Simulation summary

Compound  Symmetry  Case  lab value  Functional  Remark  Result
chalcopyrite-type ZnSiP2  -  temperature: 300, carriers: electrons, doping: 19  -  strained cells' stresses (r²SCAN+rVV10)  -  longitudinal elastic constant supplied to AMSET 176 GPa
Br6 Cl2 Li6 Mg1  Cm  -  -  r2SCAN meta-GGA  -  ρ_calc 2.63 g/cm^3; formation energy ΔEcp relative to the most competing phases 43 meV/atom; energy of cohesion 3.23 eV/atom
Al  -  +0.5% uniaxial strain parallel to [110]  unstrained Al (Fm-3m): band gap 0 eV (a metal, no gap)  revPBE  -  computed energy band gap 0.00 eV
CsRbO  P2/m  -  -  r2SCAN meta-GGA  -  ρ_calc 4.06 g/cm^3; formation energy ΔEcp relative to the most competing phases 21 meV/atom; energy of cohesion 2.49 eV/atom
Cs1 F5 H4  Fdd2  -  -  r2SCAN meta-GGA  -  computed smallest direct band-gap energy Eg,dir 8.22 eV
Br1 F3  Cmc2_1  -  -  DFT-LDA  doubtful: it relaxed to a cell whose proportions differ from the given one's by over 8%  conduction-band effective mass 1.51 m₀
Bi1 Cs3 Pd1  Cmcm  -  -  r²SCAN+rVV10  -  average volume per atom 45.3 Å³/atom
K2 O4 Sr3  P-3m1  -  -  r2SCAN meta-GGA  -  computed energy band gap 0.00 eV
N6 W5 Zr1  P-31m  +0.5% uniaxial strain parallel to [1-100]  -  PW91  -  density of states within about 0.4 eV of the Fermi energy 0.436 states/eV per atom
KNiCoF6  P42/mmc  transition: Néel  -  r²SCAN+U fit to orders, Monte Carlo  -  Néel temperature TN from a fit to the energies of magnetic orderings 371 K
YTlBr4  Cmmm  (010) surface, 10.5 Å film  -  DFT (PBEsol)  -  VBM depth below vacuum 6.65 eV
Be1 H1 N1  P4/nmm  -  -  HSE06 hybrid DFT  -  computed smallest direct band-gap energy Eg,dir 4.66 eV
In2Po2Te  Imm2  -  -  HSE06 hybrid DFT  -  computed energy band gap 0.49 eV
rhombohedral TmOF  -  -  -  DFT (PBEsol)  -  heat of formation -4.00 eV/atom
Ba1 Li2 Se4 Sn1  I-42m  -  band gap 2.18 eV (powder)  HSE06 hybrid DFT  -  computed energy band gap 2.61 eV
defect chalcopyrite ZnIn2Se4  -  -  volume 26.60 Å³/atom (diffraction)  DFT (PBE)  -  average volume per atom 28.4 Å³/atom
Bi2 Se2 Te1  -  ultrathin sheet, bilayer, 180° twist, Se on top of Se  -  r2SCAN meta-GGA  -  computed minimum direct energy gap 1.473 eV
Li1 O3 Sb1  Pnna  -  volume 10.78 Å³/atom (diffraction)  r2SCAN meta-GGA  -  average volume per atom 10.8 Å³/atom
Al2 Ir1 Rh1  P4/mmm  -  -  revPBE  -  density of states within about 0.2 eV of the Fermi energy 0.294 states/eV per atom; ⟨vF⟩ 4.534 10⁵ m/s
F1 Ru1 Sb1 Sr1  P4/nmm  -  -  r2SCAN meta-GGA  -  computed energy band gap 0.00 eV
N5 P1 U2  Cmc2_1  -  -  r2SCAN meta-GGA  -  heat of formation -1.22 eV/atom
Cl1 Na1  -  under 6 GPa  Cl1 Na1 (Fm-3m): highest zone-centre phonon 164 cm⁻¹ (film, far-infrared transmission)  DFT (PBEsol)  without LO-TO splitting  top zone-centre optical mode 242 cm⁻¹
Al1 B3 O6  P-1  -  -  r2SCAN meta-GGA  -  ρ_calc 2.72 g/cm^3; formation energy ΔEcp relative to the most competing phases 49 meV/atom; energy of cohesion 6.63 eV/atom
Sn1 Te1 Th1  I4/mmm  -  -  r²SCAN+rVV10  -  heat of formation -1.16 eV/atom